EuRu4Sb12 (Im-3): calculated and measured properties

Band gap: measured: 0 eV (filled skutterudite, a metal, no gap) | calculated: GGA-PBEsol 0.00 eV; r²SCAN+rVV10 0.00 eV; r²SCAN 0.00 eV
Net moment: measured: 0.3647 μB (saturation moment per atom, polycrystal, 2.1 K, magnetisation); 0.365 μB (saturation moment per atom, filled skutterudite, polycrystal, 2.1 K, saturated above 1 T); 0.4294 μB (saturation moment per atom, 1.8 K, magnetisation) | calculated: r²SCANh 0.412 μB/atom; r²SCAN+D3 0.378 μB/atom; r²SCAN0 0.412 μB/atom; PBE+U 0.402 μB/atom; PBE+D3 0.381 μB/atom; GGA-PBEsol 0.379 μB/atom; LAK 0.352 μB/atom; revPBE 0.379 μB/atom; r²SCAN 0.376 μB/atom; HSE 0.411 μB/atom; GGA-PBE 0.378 μB/atom; PBE0 0.412 μB/atom; LDA 0.379 μB/atom; r²SCAN+rVV10 0.368 μB/atom